Calculated properties

Formula & Symmetry & Case & Method & Result & lab value \\
\hline
calcium copper fluoride Ca$_2$CuF$_8$ & No. 12 & - & SevenNet-0+D3(BJ) (machine-learned potential) & lowest ω$_{opt}$(Γ) (< 0 if imaginary) -34.18 1/cm & - \\
BiTeF & R-3m & - & PET-MAD-S 1.6 (machine-learned potential) & lowest ω$_{opt}$(Γ) (< 0 if imaginary) -131.1 1/cm & - \\
Ga$_5$Al$_2$NAs$_6$ & No. 160 & - & DFT (r2SCAN) & lowest ω$_{opt}$(Γ) (< 0 if imaginary) 34.17 1/cm & - \\
Mg$_2$AlGeP & No. 11 & - & PET-OMAD-S (machine-learned potential) & lowest ω$_{opt}$(Γ) (< 0 if imaginary) 67.76 1/cm & - \\
rhombohedral WS$_2$ & - & +4.5% shear strain between [1-100] and [11-20] & r2SCAN+D3(BJ) & lowest ω$_{opt}$(Γ) (< 0 if imaginary) 295.1 1/cm; mean phonon thermal conductivity κ$_{ph}$ at a temperature of 300 K 128.1 W/(m K); phonon thermal conductivity perpendicular to the c-axis at 300 K 190.5 W/(m K); lattice thermal conductivity (κ$_{xx}$ + κ$_{yy}$ + κ$_{zz}$)/3 at 300 K with one isotope per element 168.5 W/(m K) & unstrained WS2 (P63/mmc): thermal conductivity 53 W/(m K) (bilayer), thermal conductivity 124 W/(m K) (in the basal plane, 295 K) \\
CsAgZnTe2 & I-4m2 & - & DFT (PBEsol) & lowest ω$_{opt}$(Γ) (< 0 if imaginary) -33.55 1/cm & - \\
beryllium cadmium zinc sulfide Be$_2$CdZn$_2$S$_5$ & No. 160 & - & DFT (r2SCAN) & lowest ω$_{opt}$(Γ) (< 0 if imaginary) 42.74 1/cm; average high-frequency dielectric constant 5.290; orientationally averaged refractive index in the long-wavelength limit 2.300; optical birefringence (extraordinary minus ordinary) 0.066 & - \\
ordered In$_{0.75}$Al$_{0.25}$P$_{0.5}$As$_{0.5}$ & No. 38 & - & DFT (PBEsol) & lowest ω$_{opt}$(Γ) (< 0 if imaginary) 43.54 1/cm & - \\
KNa2PO3S & Cm & -1% biaxial strain in the (001) plane & DFT (r2SCAN) & lowest ω$_{opt}$(Γ) (< 0 if imaginary) 91.85 1/cm; average high-frequency dielectric constant 2.657; orientationally averaged refractive index in the long-wavelength limit 1.630 & - \\
LaNiBi intermetallic & No. 216 & - & PET-OMat-S (machine-learned potential) & lowest ω$_{opt}$(Γ) (< 0 if imaginary) 114.8 1/cm & - \\
YZnGa intermetallic & No. 186 & at 12 GPa & hybrid DFT (HSE06) & lowest ω$_{opt}$(Γ) (< 0 if imaginary) 137.8 1/cm & - \\
Bi$_2$O$_2$Se & No. 139 & +3% shear strain between [001] and [110] & DFT (PBEsol) & lowest ω$_{opt}$(Γ) (< 0 if imaginary) 51.42 1/cm & - \\